At the DFT (r2SCAN) level, Al2Zn2S5 (P21, #4) shows an electron Fröhlich parameter αe of 0.713, an electron polaron binding energy of 33 meV, an effective mass of the electron polaron of 0.33 m_0, a Fröhlich coupling constant α for holes of 1.81, a polaronic binding energy of a hole of 85 meV and a mean longitudinal optical phonon energy of 46 meV. According to r²SCAN+rVV10, CuBi2CsS4 (Cmc21, #36) has an average volume per atom of 25.9 Å³ per atom. Measurements on it find a volume of 26.35 Å³/atom (diffraction). According to HISS, MgLaCu2Al (I-4m2) has a density of states within about 0.4 eV of the Fermi energy of 0.608 states/eV per atom. According to AM05, L10 FePt (P4/mmm) (+3% uniaxial strain along [100]) (remark: without LO-TO splitting) has a highest optical phonon frequency at Γ of 233 cm^-1. According to DFT (LDA), SnGe2Si9 (R3, #146) has a calculated widest band gap in the vicinity of the Fermi level of 0.350 eV and a calculated energy gap between occupied and unoccupied states of 0.350 eV. According to DFT (r2SCAN), MoFe2Ge3 (Pmc21) has a ρλ figure of merit along the worst transport axis of 45.2 ×10⁻¹⁶ Ω m² and a spin polarization of the current of 57 %. At the GW (G₀W₀@r²SCAN) level, CdZn2BeS4 (P-42m, #111) (cell parameters taken from BeZn2CdSe4) shows a calculated min. direct gap of 2.982 eV. According to DFT (r2SCAN), Nb5Zr (Cmmm, #65) has a modulus of elasticity in shear of 24.5 GPa, a tensile modulus of 69.6 GPa, a Poisson's ratio σ of 0.42, a theoretical density of 8.18 g/cm^3, an incompressibility K of 151 GPa and an elastic anisotropy index Aᵁ of 2.5. According to r²SCAN+rVV10, CuZnCr4Te8 (F-43m) has a modulus of elasticity in shear of 23.2 GPa, a tensile modulus of 61.8 GPa, a Poisson's ratio σ of 0.34, a theoretical density of 6.35 g/cm^3, an incompressibility K of 62.4 GPa and an elastic anisotropy index Aᵁ of 0.00. According to MS-PBEl, Cu2ZnSiSe4 (Pmn21) (at 2 GPa) has an average volume per atom of 20.8 Å³ per atom. According to hybrid DFT (HSE06), CuZnSi4O10 (P4/ncc) has a calculated electronic band gap of 4.37 eV. At the PET-OMat-S (machine-learned potential) level, In4Cu2Ag (R-3m, #166) shows an arithmetic mean of the Voigt and Reuss shear moduli of 17.66 GPa, an aggregate Young's modulus Y (VRH) of 47.81 GPa, a C11 of 73.05 GPa, a C12 of 46.65 GPa, a C13 of 41.17 GPa and a C33 of 87.27 GPa. At the DFT (r2SCAN) level, Ni15FeMn4 (P4/mmm, #123) shows a μ_Fe of 3.16 Bohr magnetons. At the DFT (r2SCAN) level, Ca3LaNi2 (C2/m) shows a heat of formation of -0.11 eV/atom. According to DFT (r2SCAN), LaMgInGe2 (P3m1) has an E_hull of 0.0 meV per atom, a crystal binding energy relative to isolated atoms of 3.78 eV/atom and a theoretical density of 5.57 g/cm^3. At the DFT (r2SCAN) level, the (110) surface of NbCoRuZn (F-43m) (ending in NbCoRuZn over NbCoRuZn) shows a tensile surface stress τ averaged over in-plane directions of 2.9 N/m. According to r²SCAN+U, PuCeNaCl6 (P42nm, #102) has an E_hull of 58 meV per atom and a theoretical density of 3.66 g/cm^3. At the r²SCAN+rVV10 level, AgAuS2 (C2/m) (at 300 K) shows a frequency ω at which the normalized cumulative κL of 100 nm grains reaches 50% of 69 cm^-1 and a frequency ω at which the normalized cumulative κL of 100 nm grains reaches 90% of 237 cm^-1. At the DFT (r2SCAN) level, Al5PdRhSr (Imm2, #44) shows a reflectivity for light of wavelength 450 nm of 50 %, a reflectivity for light of wavelength 550 nm of 54 %, a reflectivity for light of wavelength 633 nm of 61 % and a reflectivity for light of wavelength 650 nm of 63 %. At the HSE06 with r²SCAN's spin-orbit shift level, the 2D heterostructure MoTe2/MoSSe shows a calculated bandgap of MoSSe of 1.94 eV and a calculated bandgap of MoTe2 of 1.37 eV. According to RPBE against the same mixture relaxed again, Mg6Sc2N (P-3m1, #164) (compare: mixture) has a RPBE reaction energy for formation from the competing phases of 10 meV per atom. At the r²SCAN+rVV10 level, C10H11N3O5 (P-1, #2) shows a heat of formation of -0.34 eV/atom. According to r²SCAN+rVV10 with HSE06 band edges, a P21/c Bi2O3(010)/R-3m CuAlO2(01-12) junction has a valence band lineup (Bi2O3 measured from CuAlO2) of -0.39 eV. At the r²SCAN + spin-orbit coupling level, electrons in CuZn2InSe4 (I-42m) (remark: The undoped crystal's own electrons and holes change the coefficient by 10 μV/K or more up to 10¹⁸ per cm³ at 900 K, and the second set's often at heavier doping and lower temperature too. Those values hang on the gap, and on giving electrons and holes the same relaxation time. r2SCAN usually makes a gap too narrow. HSE06 gives these bands a gap of 1.37 eV) shows a Seebeck coefficient at 900 K and a carrier concentration of 1e+18 cm⁻³ of -304 μV K⁻¹ and a Seebeck coefficient at 900 K and a carrier concentration of 1e+19 cm⁻³ of -168 μV K⁻¹. According to DFT (r2SCAN), the (10-1) surface of HfZrO (P21/c) has a surface energy of 2.04 J/m^2. At the DFT (r2SCAN) level, SnZnIrRh (F-43m, #216) shows a Sn 5s orbital occupancy per atom of 1.3, a normalized first moment of the occupied Sn 5s projected density of states about EF of -9.41 eV, a Sn 5p orbital occupancy per atom of 2.9 and a normalized first moment of the occupied Sn 5p projected density of states about EF of -5.15 eV. At the HSE06+BSE level, YBr3 (R-3, #148) shows a binding energy of the lowest Q = 0 exciton of 1.447 eV, an energy of the lowest optically active exciton of 4.096 eV and a n at 589 nm including e–h interaction of 1.984. At the PBEsol+DMFT at 600 K with a fixed double counting, paramagnetic level, Rh5TiSc2B2 (P4/mbm, #127) shows a band gap of the paramagnetic state from DMFT of 0.0 eV, a DMFT quasiparticle mass enhancement m*/mb of 1.11, an electronic specific heat coefficient γ per formula unit from dynamical mean-field theory of 5.7 mJ/(mol K²), an instantaneous local moment (DFT+DMFT) of 1.535 Bohr magnetons and a DMFT local moment m_loc on long timescales of 0.06 Bohr magnetons. According to DFT (r2SCAN), EuPdPtAl2 (P4/nmm) has a ρλ figure of merit along the worst transport axis of 25.7 ×10⁻¹⁶ Ω m². At the DFT (r2SCAN) level, Ir4Rh3Co2 (C2/m, #12) shows a magnitude of the Co spin magnetic moment with spin-orbit coupling of 2.22 Bohr magnetons, a magnitude of the Rh spin magnetic moment with spin-orbit coupling of 0.41 Bohr magnetons and a magnitude of the Ir spin magnetic moment with spin-orbit coupling of 0.15 Bohr magnetons. At the DFT (r2SCAN) level, YKRb2F6 (P21/c, #14) shows an electron Fröhlich parameter αe of 5.87, a Fröhlich coupling constant α for holes of 36.0 and a mean longitudinal optical phonon energy of 32 meV. According to r²SCAN+SOC, a neutral missing platinum atom (next to 4 In and 8 Pt) in InPt6W (P4/mmm, #123) (32-atom host supercell, chemical potentials taken from the elemental phases) (remark: doubtful: it includes the strain energy of another functional's geometry) has a formation energy of 0.66 eV.